DFT results

formula, space group, case, functional, remark, result, expt.
Ta2RuNiSi2, R3m, "neutral Si vacancy (4-fold site), 24-atom cell, from the pure elements", optB88-vdW, doubtful: it includes the strain energy of another functional's geometry, defect formation energy 3.9 eV, -
Ca3Na2Si3O10, C2/c, -, hybrid DFT (HSE06), -, calculated least direct gap 6.31 eV; calculated band gap with spin-orbit coupling 6.23 eV, -
Y6Cu2C, P21/c, -, DFT (r2SCAN), -, net moment 0.1 μB per atom, -
IrMgY, P-62m, -, DFT (r2SCAN), -, states at the Fermi level per eV per atom of its element (Y 4d) 0.52; states at the Fermi level per eV per atom of its element (Ir 5d) 0.27, -
orthorhombic bismuth(III) selenide, -, p-type conduction, HSE06 with spin–orbit coupling, -, Seebeck coefficient at 600 K (doping 1e+18 per cm³) 681 μV/K; Seebeck coefficient at 600 K (doping 1e+19 per cm³) 483 μV/K; Seebeck coefficient at 600 K (doping 1e+20 per cm³) 288 μV/K; Seebeck coefficient at 600 K (doping 1e+21 per cm³) 116 μV/K, -
carbon dioxide, R-3c, at 2 GPa, rVV10, -, volume 12 Å³ per atom, "CO2 (Pa-3) at ambient pressure: volume 14.82 Å³/atom (150 K, diffraction)"
Mo3TiN4, P-3m1, -, DFT (LDA), "doubtful: the average over energy may be far from the value at the Fermi level itself, and can even change the other way", density of states within about 0.2 eV of the Fermi level 0.411 states/eV per atom, -
Zn2FeZr, Cmcm, -, DFT (r2SCAN), -, plasma frequency 3.08 eV; rms Fermi velocity 2.90 ×10⁵ m/s; resistivity times mean free path 16.5 ×10⁻¹⁶ Ω m²; lowest plasma frequency 2.62 eV; highest plasma frequency 3.62 eV; resistivity times mean free path along best axis 12.6 ×10⁻¹⁶ Ω m², -
Ni2TaAl, Fm-3m, "(100) surface, ending in half a plane of Ni over TaAl", DFT (r2SCAN), -, outer atoms move out from slab middle (Ni) -0.22 Å, -
Ac6WO12, R-3, -, DFT (r2SCAN), -, "electrons per atom (filled shells, O 2p) 4.8; band centre from the valence band top (filled shells, O 2p) -1.48 eV", -
AgSnO5P, C2/c, "N_O, Wyckoff site 8f, x = 0.09, y = 0.22, z = 0.63, chemical potentials fixed by the decomposition phases", r²SCAN with HSE06 band edges, -, formation energy with Fermi level at valence band top (charge 0) 4.10 eV; formation energy with Fermi level at valence band top (charge -1) 5.92 eV, -
MoPt6Ga, P4/mmm, -, DFT (r2SCAN), -, mean field temperature 317 K; Curie Weiss temperature 317 K, -
La5InGe2, I4/mcm, -, DFT (r2SCAN), -, net moment 0.2 μB per atom, -
TaTiNb4Si4, P4/m, -, DFT (PBEsol), -, density of states within about 0.4 eV of the Fermi level 0.517 states/eV per atom; shear modulus (Hill average) 130.5 GPa; Young's modulus (Hill average) 322.2 GPa; highest zone-centre vibration of the computed cell 481.6 cm⁻¹; energy of mixing from TiNb2Si2 and TaNb2Si2 in the P4/mbm structure -2.519 meV/atom; Poisson's ratio (Hill average) 0.235, -
InRh6Sc5, Cmmm, -, DFT (r2SCAN), -, nearest neighbours (Sc–Rh) 2.75 Å; nearest neighbours (Rh–In) 2.80 Å, -
Pd3Ni3Ti2, Pmmm, -, DFT (r2SCAN), -, mean Bader basin volume (Ti) 9.2 Å³; mean Bader basin volume (Ni) 12.6 Å³; mean Bader basin volume (Pd) 16.3 Å³, -
Th2CF, R-3m, -, r²SCAN+rVV10, -, volume 18 Å³ per atom, -
PtAgAu6, P4/mmm, -, DFT (r2SCAN), -, width of hyperbolic range 0.00 eV; mean interband ε2 from 800 to 2500 nm 31, -
Zr4CO, P2/m, "(10-1) surface, ending in Zr over C and, on the other side, ending in Zr over O", DFT (r2SCAN), -, mean surface energy 1.84 J/m²; mean tensile surface stress averaged over directions 1.8 N/m, -
NpKTe2, R-3m, neptunium-237 Mössbauer spectra, r²SCAN+rVV10, -, isomer shift against NpAl2 (Np) 24 mm/s, -
ZnPd6Ba2B, R-3m, -, DFT (r2SCAN), -, permittivity at 633 nm (ε1) 3.7; permittivity at 633 nm (ε2) 24, -
Ti2Ge5C7, R3m, using the Ti2Si5C7 cell parameters, hybrid DFT (HSE06), -, lowest optical phonon at the zone centre (negative if imaginary) 43.65 cm⁻¹, -
Al3Rh2Mn, P4/mmm, under biaxial strain of -0.75% in the (001) plane, LDA (VWN), -, calculated band gap 0.0 eV, -
InRhCoHf, F-43m, -, DFT (r2SCAN), -, interband ε2 (3 eV) 14; interband ε2 (5 eV) 11, -
Ir4LaSi2, P42/mnm, -, DFT (r2SCAN), -, field gradient Vzz (La) -8.16 ×10²¹ V/m²; field gradient's asymmetry (La) 0.44; quadrupole coupling size (La) 40.6 MHz; highest NQR line (La) 8.53 MHz; field gradient Vzz (Si) 1.93 ×10²¹ V/m², -
Rh3CaB2, P6/mmm, -, DFT (r2SCAN), -, rms displacement along one axis at 298 K (Ca) 0.093 Å; rms displacement along one axis at 298 K (Rh) 0.060 Å; rms displacement along one axis at 298 K (B) 0.073 Å, -
La3Ga5ZrO14, P321, holes, HSE06 with spin–orbit coupling, -, highest power factor over relaxation time (300 K) 15 ×10¹⁰ W/(m K² s); highest power factor over relaxation time (600 K) 16 ×10¹⁰ W/(m K² s); highest power factor over relaxation time (900 K) 16 ×10¹⁰ W/(m K² s), -
MgBa3, Cmcm, -, DFT (r2SCAN), -, mean Bader charge (Ba) 0.53 e; mean Bader charge (Mg) -1.54 e, -
Pt3In2Bi, Cmcm, -, DFT (r2SCAN), -, field gradient Vzz (In) 8.25 ×10²¹ V/m²; field gradient's asymmetry (In) 0.33; quadrupole coupling size (In) 154 MHz; highest NQR line (In) 25.4 MHz; field gradient's asymmetry (Bi) 1, -
Cu3RuLa2Ge4, P-4m2, -, DFT (r2SCAN), -, mean Bader charge (La) 1.54 e; mean Bader charge (Ru) -0.60 e; mean Bader charge (Cu) -0.27 e; mean Bader charge (Ge) -0.42 e, -
PtFe2Mn, I4/mmm, -, DFT (r2SCAN), -, net moment 0.5 μB per atom, -
AlGaLa2O6, C2/m, electron transport, HSE06 with spin–orbit coupling, -, highest power factor over relaxation time (300 K) 3.1 ×10¹⁰ W/(m K² s); highest power factor over relaxation time (600 K) 8.3 ×10¹⁰ W/(m K² s); highest power factor over relaxation time (900 K) 18 ×10¹⁰ W/(m K² s), -